| compound | symmetry | case | functional | remark | result | expt. |
|---|---|---|---|---|---|---|
| ordered Mg<sub>0.125</sub>Cd<sub>0.5</sub>Zn<sub>0.375</sub>S | P3m1, #156 | +1.6% uniaxial strain along [0001] | MACE-MPA-0 (machine-learned potential) | - | average volume per atom 23.7 Å³ per atom | - |
| Ba1 Cd1 P2 Sn1 | R-3m, #166 | temperature: 600, bands: hse06, carriers: holes, doping: 19 | strained cells' levels (r2SCAN, without spin-orbit coupling) | - | valence-band deformation potential 2.4 eV | - |
| C<sub>26</sub>H<sub>34</sub>Cl<sub>4</sub>NOPPd | P1, #1 | - | r2SCAN+rVV10 | - | CBM effective mass 37.00 m0 | - |
| Bi2O2S | Pnnm | Sn on Bi's site | r2SCAN, against HSE06's band edges | - | donor CTL below the CB minimum 0.35 eV; acceptor energy level E<sub>A</sub> measured from the top of the valence band 1.23 eV; distance of the deepest charge transition level from the closer band edge 0.35 eV | - |
| Ba1 Ir1 Mg1 Si1 | P4/nmm, #129 | - | DFT (r2SCAN) | - | resistivity–mean free path product along the worst axis 103 ×10⁻¹⁶ Ω m² | - |
| Cu3 Ta1 Ti4 | P4/mmm, #123 | - | DFT (r2SCAN) | - | lowest q = 0 optical phonon frequency ν<sub>opt</sub> (minus sign if imaginary) 58.84 cm⁻¹ | - |
| C<sub>7</sub>H<sub>6</sub>CuIN<sub>4</sub> | C2, #5 | mobile holes (h⁺) | r2SCAN+SOC | The undoped crystal's own electrons and holes change the coefficient by 10 μV/K or more up to 10¹⁸ per cm³ at 900 K, and the second set's often at heavier doping and lower temperature too. Those values hang on the gap, and on giving electrons and holes the same relaxation time. r2SCAN usually makes a gap too narrow. HSE06 gives these bands a gap of 2.79 eV; The holes are so heavy that they may hop rather than move in bands, which the calculation assumes | Seebeck coefficient at 300 K and a carrier concentration of 1e+18 cm⁻³ 701 μV/K; Seebeck coefficient at 300 K and a carrier concentration of 1e+19 cm⁻³ 502 μV/K; Seebeck coefficient at 300 K and a carrier concentration of 1e+20 cm⁻³ 305 μV/K; Seebeck coefficient at 300 K and a carrier concentration of 1e+21 cm⁻³ 114 μV/K | - |
| SrB2TeO6 | R-3 | - | DFT (r2SCAN) | - | band-gap shift per unit pressure 5.6 meV/GPa; calculated volume deformation potential of the band gap a<sub>V</sub> -0.57 eV; calculated direct-gap volume deformation potential a<sub>V</sub> -0.57 eV; modulus of hydrostatic compression 101 GPa | - |
| Ru4 Ta3 Ti1 | Pmmm, #47 | - | DFT (r2SCAN) | - | titanium 3d occupation number per atom 2.7; occupied Ti 3d band center relative to the Fermi level -3.14 eV; tantalum 5d occupation number per atom 3.8; occupied Ta 5d band center relative to the Fermi level -3.68 eV; ruthenium 4d occupation number per atom 7.3; occupied Ru 4d band center relative to the Fermi level -3.64 eV | - |
| MgHgS2 | P3m1 | (11-20) surface, ending in MgHgS2 over MgHgS2 | DFT (r2SCAN) | - | surface energy per unit area 0.39 J m⁻² | - |
| N4 Ta1 Zr4 | I4/m, #87 | neutral Ta monovacancy, 36-atom cell, from the pure elements | r2SCAN+SOC | doubtful: it includes the strain energy of another functional's geometry | defect formation enthalpy ΔH<sub>f</sub> 2.40 eV | - |
| Li2ScNpO6 | R3 | - | DFT (r2SCAN) | - | calculated minimum direct band gap 1.25 eV; calculated fundamental gap including spin–orbit effects 1.02 eV | - |
| ZrCoIrSn | F-43m | - | DFT (r2SCAN) | - | absolute local spin moment on Co including SOC 1.74 Bohr magnetons; absolute local spin moment on Ir including SOC 0.26 Bohr magnetons; total spin moment M<sub>spin</sub> with spin–orbit coupling (SOC) 1.99 μB per formula unit | - |
| Ir1 La5 S4 | I4/mmm, #139 | - | hybrid DFT (HSE06) | - | calculated band-gap energy 0.00 eV | - |
| C<sub>10</sub>H<sub>9</sub>N<sub>3</sub> | P-1, #2 | - | r2SCAN+rVV10 shifted to the HSE06 gap | - | long-wavelength refractive index 1.84; ε<sub>∞</sub> 3.40; index of refraction at 589 nm 1.93; zero-frequency electronic birefringence Δn(0) 0.640; birefringence at a wavelength of 589 nm 0.775; reciprocal dispersive power 11 | - |
| Cd5 Mg3 N1 Sb1 | P4mm, #99 | wavelength: 800, thickness: 10 | r2SCAN, from the optical spectrum | - | free-carrier plasma energy 4.44 eV | - |
| Ga3Se3S | R-3m | - | DFT (PBEsol) | - | lowest q = 0 optical phonon frequency ν<sub>opt</sub> (minus sign if imaginary) 41.64 cm⁻¹ | - |
| As4 La8 Se3 | C2/m, #12 | - | r2SCAN+rVV10 | - | occupied As 4p band center relative to the Fermi level -2.56 eV; selenium 4p occupation number per atom 4.5; occupied Se 4p band center relative to the Fermi level -4.19 eV | - |
| C<sub>12</sub>H<sub>8</sub>CdN<sub>2</sub>O<sub>5</sub> | P-1, #2 | - | r2SCAN+rVV10 | - | energy separation between the two highest valence bands 0.04 eV | - |
| Cd<sub>3</sub>(CO<sub>3</sub>)(SeO<sub>3</sub>)(OH)<sub>2</sub> | Pnma, #62 | - | r2SCAN+rVV10 | - | average volume per atom 11.7 Å³ per atom | volume 11.92 Å³/atom (diffraction) |
| In5 Ni1 O24 V6 | P-1, #2 | - | r2SCAN+U | the magnetic order is undecided | site magnetic moment (max.) 1.07 Bohr magnetons; spontaneous magnetization 0.02 T; energetic preference for ferromagnetism over the lowest-lying alternative ordering -1 meV per magnetic atom | - |
| Ge1 Si5 Ti2 V1 | C2, #5 | - | PET-MAD-S 1.6 (machine-learned potential) | without LO-TO splitting | ω<sub>max</sub>(Γ) 381 cm⁻¹ | - |
| filled skutterudite CeRu₄Sb₁₂ | - | - | revPBE | - | modulus of elasticity in shear (isotropic) 54.0 GPa; polycrystalline elastic modulus E 135 GPa; polycrystalline Poisson's ratio ν 0.250; c<sub>11</sub> 186 GPa; c<sub>12</sub> 41.6 GPa; c<sub>13</sub> 41.6 GPa | C11 155 GPa (filled skutterudite, single crystal, 4.2 K, ultrasonic phase comparison) |
| Cu1 Na1 S3 Ti1 | Pnma, #62 | Ni substitutional on Cu, 1 in 8 | hybrid DFT (HSE06) | doubtful: a hybrid seldom loses a moment, so this one has probably kept a false state from its start | calculated maximum bandgap in the neighbourhood of the Fermi energy 0.299 eV; calculated energy separation between the highest filled and lowest empty states 0.000 eV; total magnetization of the cell 0.000 Bohr magnetons; maximum spin magnetic moment on a single atom 0.000 Bohr magnetons | - |
| Cu3 Rh1 Sr2 | Fmmm, #69 | - | DFT (r2SCAN) | - | interband ε<sub>2</sub> at 3 eV 11; interband ε<sub>2</sub> at 5 eV 3.4 | - |
| In2GeS | I-42d | - | PET-OMAD-S+D3(BJ) (machine-learned potential) | - | Hill shear modulus 18.81 GPa; Hill-averaged Young's modulus 50.41 GPa; c<sub>11</sub> 65.88 GPa; c<sub>12</sub> 46.52 GPa; c<sub>13</sub> 44.36 GPa; c<sub>33</sub> 71.15 GPa | - |
| Au1 Co1 O2 | R-3m, #166 | - | r2SCAN+U | - | rms displacement of Co along c at 298 K 0.054 Å; Co RMS displacement ⊥ c at 298 K 0.051 Å; rms displacement of Au along c at 298 K 0.059 Å; Au RMS displacement ⊥ c at 298 K 0.067 Å; rms displacement of O along c at 298 K 0.063 Å; O RMS displacement ⊥ c at 298 K 0.063 Å | - |
| Y2C3 | I-43d | - | DFT (r2SCAN) | - | average Bader volume of Y 14.5 Å3; average Bader volume of C 13.7 Å3 | - |
| H1 Rb1 Sn1 | Ama2, #40 | on the lattice of KSnH | DFT (PBEsol) | - | average nearest-neighbour interatomic distance 2.093 Å; mean Rb-site bond distance (CN = 2) 2.673 Å | - |
| Al2 Bi1 Sb1 | I-42d, #122 | - | HSE06+SOC | - | intrinsic σ/τ at 600 K 0.00065 ×10¹⁸ per Ω m s; intrinsic σ/τ at 900 K 0.024 ×10¹⁸ per Ω m s | - |
| Cl1 Cu1 K4 O15 V5 | P4, #75 | - | r2SCAN+U | - | potassium 3p occupation number per atom 6.0; normalized first moment of the occupied K 3p projected density of states about the VBM -12.11 eV; copper 3d occupation number per atom 9.1; normalized first moment of the occupied Cu 3d projected density of states about the VBM -3.76 eV; vanadium 3d occupation number per atom 2.9; normalized first moment of the occupied V 3d projected density of states about the VBM -4.23 eV | - |
| Ca3 Cu7 Pd2 | R-3m, #166 | - | DFT (r2SCAN) | - | interband ε<sub>2</sub> at 3 eV 8.0; interband ε<sub>2</sub> at 5 eV 4.7 | - |